First-principles data

K2MnFeF6 (space group Immm, #71)
functional: r2SCAN+U
net magnetization: 0.10 Bohr magnetons per atom

NaPa2TaO8 (space group I-42m, #121)
functional: r2SCAN+rVV10
net magnetization: 0.00 Bohr magnetons per atom

K2NaGaAs2 (space group Ibam, #72)
functional: DFT (r2SCAN)
enthalpy of formation: -0.65 eV/atom

K2Cu2HfTe4 (space group C222, #21)
functional: r2SCAN+rVV10
lowest optical phonon frequency at Γ: 55 1/cm
maximum phonon frequency ω_max: 215 1/cm

LiPdGa2 (space group Fm-3m, #225)
functional: DFT (r2SCAN)
volume: 14.2 Å³/atom
experiment: volume 13.87 Å³/atom (diffraction)

Sr3Al3Si2TaO14 (space group P321)
functional: DFT (PBEsol)
lattice parameter a: 8.199 Å
c: 5.004 Å

ThBe2H2 (space group P-3m1)
functional: DFT (r2SCAN)
volume: 11.4 Å³/atom

MnNiGa (space group P4/nmm)
functional: DFT (r2SCAN)
volume: 13.9 Å³/atom

AgSiAsS4 (space group P21, #4)
functional: DFT (r2SCAN)
D_calc: 3.43 g/cm^3
decomposition energy ΔEd (compound minus competing phases): 19 meV/atom
cohesive energy: 3.58 eV/atom

Cd3ZnSe4 (space group Pmm2, #25)
functional: DFT (PBEsol)
calculated electronic band gap: 0.55 eV

Cu5Te2Br (space group Pnma, #62)
functional: a learned potential, Reuss's bound at 300 K, on a structure that the potential relaxed and DFT didn't
MLIP-predicted bulk modulus (Reuss average) at 300 K: 44 GPa

ZnMn2O4 (space group I41/a, #88), double counting: following, kelvin: 600
functional: PBEsol+DMFT at 600 K
magnetic-ion PDOS normalized to the total DOS at the poorer DMFT gap edge (0 when the gap is absent or determined by a wide band): 62 %

KCu4Se3 (space group P4/mmm, #123)
functional: DFT (r2SCAN)
highest Γ-point phonon frequency without LO–TO splitting: 196 1/cm
minimum optical vibrational frequency: 41 1/cm
in-phase vibration frequency of K and its periodic replicas: 95 1/cm

RaAg2 (space group P6/mmm, #191)
functional: isotropic Eliashberg theory in PBEsol
Tc (isotropic Migdal–Eliashberg): 0.0 K

PdSiSe3 (space group C2/m)
functional: rev-vdW-DF2
enthalpy of formation: -0.36 eV/atom

LaIr2B2 (space group I4/mmm)
functional: DFT (r2SCAN)
net magnetization: 0.00 Bohr magnetons per atom